Measured properties

| formula | conventional cell volume [Å³], lab-measured |
|---|---|
| Ti2N (P42/mnm, 6 atoms per cell, diffraction) | 74 |